Formula & Space group & Case & Theory & Remark & Result & expt. \\
\hline
orthorhombic Cu$_2$GeSe$_3$ & Imm2 & +0.5% biaxial strain in the (001) plane & DFT-PBEsol & - & density of states within about 0.2 eV of the Fermi level 0.156 states/eV per atom; energy relative to the unstrained cell 0.264 meV/atom; mean in-plane stress, positive in tension 0.378 GPa & - \\
NbCu$_3$ & I4/mmm & - & WC & - & density of states within about 0.2 eV of the Fermi level 0.382 states/eV per atom; mean Fermi velocity 4.011 10⁵ m/s & - \\
NiV$_2$S$_6$ & C2/m & - & r²SCAN+D3(BJ) & - & density of states within about 0.2 eV of the Fermi level 0.570 states/eV per atom & - \\
SnGe$_4$C & I$\bar{4}$m2 & +0.75% biaxial strain in the (001) plane & DFT-PBEsol & doubtful: the average over energy may be far from the value at the Fermi level itself, and can even change the other way & density of states within about 0.2 eV of the Fermi level 0.245 states/eV per atom & - \\
Fe$_3$Al & I4/mmm & -2% biaxial strain in the (001) plane & DFT-PBEsol & - & density of states within about 0.2 eV of the Fermi level 0.989 states/eV per atom; spin polarisation near the Fermi level -41.27 %; largest spin moment on one atom 2.290 μB; energy relative to the unstrained cell 3.100 meV/atom; mean in-plane stress, positive in tension -1.166 GPa & unstrained Fe3Al (Fm-3m): ordered moment = 2.18 μB (for Fe, the larger of two Fe sites' moments) \\
BaPd$_2$Ag$_4$ & I4/mmm & - & r²SCAN+SOC & - & density of states within about 0.2 eV of the Fermi level 0.305 states/eV per atom & - \\
WRu2Ga & P4/mmm & - & TM & - & density of states within about 0.2 eV of the Fermi level 0.591 states/eV per atom; mean Fermi velocity 4.870 10⁵ m/s & - \\
Cu5Sn & R32 & on the lattice of Cu5Ge & r²SCAN+SOC & - & density of states within about 0.2 eV of the Fermi level 0.254 states/eV per atom & - \\
Mg$_2$NbCu$_3$ & P4/mmm & - & r²SCAN+SOC & - & density of states within about 0.2 eV of the Fermi level 0.418 states/eV per atom & - \\
MgPtCuIn & F$\bar{4}$3m & - & rSCAN & - & density of states within about 0.2 eV of the Fermi level 0.279 states/eV per atom; mean Fermi velocity 11.92 10⁵ m/s & - \\
YScCTe & P-3m1 & on the lattice of YScCSe & DFT-PBEsol & - & density of states within about 0.2 eV of the Fermi level 0.200 states/eV per atom & - \\
TaMoRu3Co3 & P-4m2 & +2.25% shear strain between [100] and [001] & DFT-PBEsol & - & density of states within about 0.2 eV of the Fermi level 0.934 states/eV per atom; energy relative to the unstrained cell 3.962 meV/atom; shear stress 4.376 GPa & - \\
Mn$_2$B$_3$ & Cmcm & spins ferromagnetic & DFT-PBEsol & - & density of states within about 0.2 eV of the Fermi level 0.473 states/eV per atom; spin polarisation near the Fermi level 3.27 %; shear modulus (Hill average) 185.7 GPa; Young's modulus (Hill average) 457.7 GPa; largest spin moment on one atom 1.588 μB; Poisson's ratio (Hill average) 0.232 & - \\
HfRh$_4$Cu$_2$Si & P4/mmm & - & HSEsol+SOC & - & density of states within about 0.2 eV of the Fermi level 0.312 states/eV per atom & - \\
ordered AgSi$_{0.5}$Sn$_{0.5}$ & P4/mmm & - & r²SCAN+SOC & - & density of states within about 0.2 eV of the Fermi level 0.328 states/eV per atom & - \\
SnS & Pm$\bar{3}$m & - & DFT-r2SCAN & - & density of states within about 0.2 eV of the Fermi level 0.468 states/eV per atom; mean Fermi velocity 5.813 10⁵ m/s & - \\
Zr2NbAu & P4/mmm & - & DFT-HSE06 & - & density of states within about 0.2 eV of the Fermi level 0.841 states/eV per atom; mean Fermi velocity 4.408 10⁵ m/s & - \\
Y$_2$LuCrO & P4/mmm & at 15 GPa & r²SCAN+rVV10 & - & density of states within about 0.2 eV of the Fermi level 0.738 states/eV per atom; spin polarisation near the Fermi level 0.97 %; largest spin moment on one atom 3.965 μB & - \\
InSeH & P$\bar{1}$ & on the lattice of AuSeH & r²SCAN+rVV10 & - & density of states within about 0.2 eV of the Fermi level 0.317 states/eV per atom & - \\
Sc$_3$As$_2$S & P$\bar{3}$m1 & +1.2% biaxial strain in the (0001) plane & DFT-PBEsol & - & density of states within about 0.2 eV of the Fermi level 0.305 states/eV per atom; energy relative to the unstrained cell 2.866 meV/atom; mean in-plane stress, positive in tension 1.979 GPa & - \\
NbNiGe & F-43m & on the lattice of NbNiSn & TM & - & density of states within about 0.2 eV of the Fermi level 1.101 states/eV per atom; mean Fermi velocity 2.604 10⁵ m/s; largest spin moment on one atom 0.000 μB & - \\
RuRhPt2Al4 & P4mm & - & DFT-HSE06 & - & density of states within about 0.2 eV of the Fermi level 0.198 states/eV per atom & - \\
Co$_5$Al & P$\bar{6}$2m & at 8 GPa & SOGGA11 & - & density of states within about 0.2 eV of the Fermi level 1.380 states/eV per atom; spin polarisation near the Fermi level -62.42 %; largest spin moment on one atom 1.390 μB; magnetocrystalline anisotropy (positive for an easy axis) -0.009 meV/atom; magnetocrystalline anisotropy per volume (positive for an easy axis) -0.136 MJ/m³; orbital moment of the most magnetic element 0.073 μB & - \\
LaTaSbO & P4/nmm & - & DFT-r2SCAN & - & density of states within about 0.2 eV of the Fermi level 0.615 states/eV per atom & - \\
Sr$_2$ZnAl$_6$ & C2/m & - & DFT-PBEsol & - & density of states within about 0.2 eV of the Fermi level 0.372 states/eV per atom; shear modulus (Hill average) 34.90 GPa; Young's modulus (Hill average) 86.56 GPa; Poisson's ratio (Hill average) 0.240; longitudinal speed of sound in a polycrystal 5.388 km/s; transverse speed of sound in a polycrystal 3.152 km/s & - \\
HfAgZn2 & Fm-3m & - & DFT (LDA) & - & density of states within about 0.2 eV of the Fermi level 0.448 states/eV per atom; mean Fermi velocity 5.239 10⁵ m/s; shear modulus (Hill average) 42.91 GPa; Young's modulus (Hill average) 116.4 GPa; elastic constant C11 158.4 GPa; elastic constant C12 123.8 GPa & - \\
B19 WIr & Pmma & -1.5% biaxial strain in the (010) plane & r²SCAN+rVV10 & - & density of states within about 0.2 eV of the Fermi level 0.570 states/eV per atom; mean Fermi velocity 6.110 10⁵ m/s; energy relative to the unstrained cell 17.25 meV/atom; mean in-plane stress, positive in tension -12.58 GPa & - \\
La3AuN3 & P4/mmm & +0.75% uniaxial strain along [100] & SOGGA & - & density of states within about 0.2 eV of the Fermi level 0.262 states/eV per atom; energy relative to the unstrained cell 0.443 meV/atom; uniaxial stress, positive in tension 1.156 GPa & - \\
Zr$_4$Ti$_2$VBi & Amm2 & - & DFT-r2SCAN & - & density of states within about 0.2 eV of the Fermi level 1.137 states/eV per atom & - \\
ScTi$_5$ & P$\bar{6}$2m & on the lattice of ScZr5 & LAK & - & density of states within about 0.2 eV of the Fermi level 1.367 states/eV per atom & - \\
Hf5ZrSe3 & R3 & on the lattice of Hf5ZrS3 & MS-B86bl & - & density of states within about 0.2 eV of the Fermi level 0.260 states/eV per atom & - \\